In the lab, Na2BaAl4Si4O16 (Iba2) shows a volume of 13.17 Å³/atom (diffraction). At the DFT-r2SCAN level, Na2BaAl4Si4O16 (space group Iba2) shows a mean atomic volume of 13.2 A^3/atom.
Experiment gives ReCl3 (R-3m) a volume of 26.13 Å³/atom (diffraction). According to revPBE, ReCl₃ (space group R3̄m, no. 166) (remark: it relaxed far from the starting structure) has a mean atomic volume of 39.6 A^3/atom.
When unstrained In2S3 (R-3c) is measured, the volume is 21.83 Å³/atom (diffraction). According to PET-MAD-S 1.6+D3(BJ) (machine-learned potential), In2S3 (space group R-3c) (+0.5% biaxial strain in the (10-10) plane) has a mean atomic volume of 22.1 A^3/atom.
At the DFT-r2SCAN level, Ti₂Pd₈Ge (space group Immm, no. 71) shows a mean atomic volume of 15.3 A^3/atom.
According to optB88-vdW, SrMgZnGa₂ (space group I4̄m2, no. 119) (at 2 GPa) has a mean atomic volume of 21.3 A^3/atom.
At the DFT-r2SCAN level, Th₂Se₃ (space group P4̄m2, no. 115) shows a mean atomic volume of 27.4 A^3/atom.
According to DFT-PBEsol, Ag₂Cd₂InGa (space group Pm, no. 6) has a mean atomic volume of 19.3 A^3/atom.
According to r²SCAN+rVV10, Cs₆Pb₅InBr₁₈ (space group P1̄, no. 2) has a mean atomic volume of 38.9 A^3/atom.
Experimentally, Li2Th(AsO4)2 (P21/c) has a volume of 13.12 Å³/atom (293 K, diffraction). At the DFT-r2SCAN level, Li₂Th(AsO₄)₂ (space group P2₁/c, no. 14) shows a mean atomic volume of 13.0 A^3/atom.
At the DFT-PBEsol level, Mo₃WN₂ (space group Pmm2, no. 25) (-1% uniaxial strain along [001]) shows a mean atomic volume of 11.7 A^3/atom.
At the DFT-r2SCAN level, Sr2PdCu4Si3 (space group P-4m2) shows a mean atomic volume of 17.5 A^3/atom.
At the HISS level, TiTaSi (space group P4/nmm, no. 129) shows a mean atomic volume of 16.3 A^3/atom.
According to PET-OMat-S (machine-learned potential), Ba5Ga5Sn (space group P-6m2) (-1.2% biaxial strain in the (0001) plane) has a mean atomic volume of 31.5 A^3/atom.
According to rev-vdW-DF2, TaAl₅ (space group P6₃22, no. 182) has a mean atomic volume of 16.2 A^3/atom.
At the DFT-r2SCAN level, Mg₂CdSe₃ (space group Cc, no. 9) shows a mean atomic volume of 27.1 A^3/atom.
As measured, AgP2VS6 (P2/c) has a volume of 20.47 Å³/atom (diffraction). According to r²SCAN+D3(BJ), AgP2VS6 (space group P2/c) has a mean atomic volume of 20.1 A^3/atom.
At the r²SCAN+U+rVV10 level, Mg₃TeO₅ (space group P3₁21, no. 152) (no spin) shows a mean atomic volume of 11.4 A^3/atom.
At the DFT-HSE06 level, Li2KAsI6 (space group R-3) shows a mean atomic volume of 39.1 A^3/atom.
According to DFT-r2SCAN, TiRhPtCu (space group Pmmm) (at 3 GPa) has a mean atomic volume of 13.6 A^3/atom.
At the DFT-PBEsol level, In₅PAs₄ (space group I4̄m2, no. 119) (-1.2% biaxial strain in the (001) plane) shows a mean atomic volume of 27.3 A^3/atom.
Experimentally, Na2Eu(CO3)F3 (Pbca) has a volume of 12.52 Å³/atom (diffraction). According to DFT-r2SCAN, Na₂Eu(CO₃)F₃ (space group Pbca, no. 61) has a mean atomic volume of 12.5 A^3/atom.
At the DFT-r2SCAN level, HfCoNiZn (space group F4̄3m, no. 216) shows a mean atomic volume of 13.6 A^3/atom.
At the r²SCAN+rVV10 level, Ag₂NOF₇ (space group P1, no. 1) shows a mean atomic volume of 13.1 A^3/atom.
At the r²SCAN+U+rVV10 level, LiCoCl₃ (space group P2₁/m, no. 11) shows a mean atomic volume of 22.4 A^3/atom.